DFT results

DFT-r2SCAN predicts that Mg3HfTi2Pd6 in Cmmm, orthorhombic has a formation energy per atom of -0.65 eV atom⁻¹.
vdW-DF-cx gives the (11-20) surface of SrIr2CuGa4 in R-3m (4.2 Å film) (remark: doubtful) a DOS near E_F (about ±0.2 eV) of 0.448 states/eV per atom.
DFT-r2SCAN predicts that Ag2SeO4 in Fddd, orthorhombic has an electron Fröhlich parameter α_e of 2.23, a conduction-band polaron binding energy of 63 meV, an effective mass of the electron polaron of 0.55 m₀ and a mean energy of the longitudinal polar phonons of 27 meV.
r2SCAN+U+rVV10 predicts that K2WCl6 in C2/m, monoclinic has a net magnetization of 0.00 Bohr magnetons per atom.
DFT-r2SCAN gives roterbärite (BiCuPdSe3) a ⟨q_Bader⟩(Bi) of 1.02 e, a ⟨q_Bader⟩(Cu) of 0.44 e, a ⟨q_Bader⟩(Pd) of 0.11 e and a ⟨q_Bader⟩(Se) of -0.52 e.
r2SCAN + SOC gives SrSn3Se4 in Pm, monoclinic (remark: The undoped crystal's own electrons and holes change the coefficient by 10 μV/K or more up to 10¹⁸ per cm³ at 900 K, and the second set's often at heavier doping and lower temperature too. Those values hang on the gap, and on giving electrons and holes the same relaxation time. r2SCAN usually makes a gap too narrow. HSE06 gives these bands a gap of 0.83 eV) a σ/τ (undoped, best-conducting axis, 600 K) of 0.0079 ×10¹⁸ per Ω m s, a σ/τ (undoped, best-conducting axis, 900 K) of 0.14 ×10¹⁸ per Ω m s, a second-largest principal value of intrinsic σ/τ at 600 K of 0.0057 ×10¹⁸ per Ω m s, a second-largest principal value of intrinsic σ/τ at 900 K of 0.098 ×10¹⁸ per Ω m s, an undoped electrical conductivity normalised by relaxation time τ (third principal axis, 600 K) of 0.0018 ×10¹⁸ per Ω m s and an undoped electrical conductivity normalised by relaxation time τ (third principal axis, 900 K) of 0.030 ×10¹⁸ per Ω m s.
HSE06+D3(BJ) predicts that Hf3Ti2S2Se8 in C2/m, monoclinic has a computed minimum direct energy gap of 0.672 eV.
DFT-r2SCAN predicts that TaPtBe in Pnma, orthorhombic has a bulk modulus K of 239 GPa.
r2SCAN + SOC predicts that holes in Rb2PtTe2 in Immm, orthorhombic (remark: The undoped crystal's own electrons and holes change the coefficient by 10 μV/K or more up to 10¹⁹ per cm³ at 900 K, and the second set's often at heavier doping and lower temperature too. Those values hang on the gap, and on giving electrons and holes the same relaxation time. r2SCAN usually makes a gap too narrow. HSE06 gives these bands a gap of 1.57 eV) has a Seebeck coefficient S at T = 300 K and doping concentration 1e+18 cm⁻³ of 716 uV/K, a Seebeck coefficient S at T = 300 K and doping concentration 1e+19 cm⁻³ of 518 uV/K, a Seebeck coefficient S at T = 300 K and doping concentration 1e+20 cm⁻³ of 320 uV/K and a Seebeck coefficient S at T = 300 K and doping concentration 1e+21 cm⁻³ of 127 uV/K.
vdW-DF2 predicts that sulvanite Cu3VS4 has a V/N of 21.8 Å³ per atom. Experimentally, it has a volume of 19.59 Å³/atom (diffraction).
DFT-r2SCAN predicts that Hf2Ga2Al3 in C2/m, monoclinic has a lightness in the CIE L*a*b* color space of 77, a CIELAB a* (+ red, − green) of 0.00, a CIELAB b* of -2 and a CIELAB chroma of 2.
DFT-r2SCAN gives Ba2MgZn3Sn4 in P-4m2, tetragonal a formation energy per atom of -0.49 eV atom⁻¹.
DFT-r2SCAN gives monoclinic Li3In2(PO4)3 an average Bader volume per Li atom of 3.2 Å3, an average Bader volume per In atom of 11.5 Å3, an average Bader volume per P atom of 2.8 Å3 and an average Bader volume per O atom of 15.9 Å3.
HISS gives Ag3SeO4F in P-43m an effective mass of electrons of 0.41 m₀.
DFT-r2SCAN predicts that SrNiSn3 in I4mm, tetragonal has an electric field gradient V_zz at Sr of 1.13 ×10²¹ V/m², a η_Q(Sr) of 0.00, a magnitude of C_Q(Sr) of 8.34 MHz, a Sr NQR frequency ν_NQR (highest line) of 1.39 MHz, an electric field gradient V_zz at Ni of -2.00 ×10²¹ V/m² and a η_Q(Ni) of 0.00.
DFT-r2SCAN gives BiPtTeO6 in P-31c, trigonal an electronic density of states N(E_F) with SO coupling of 0.28 per eV per atom.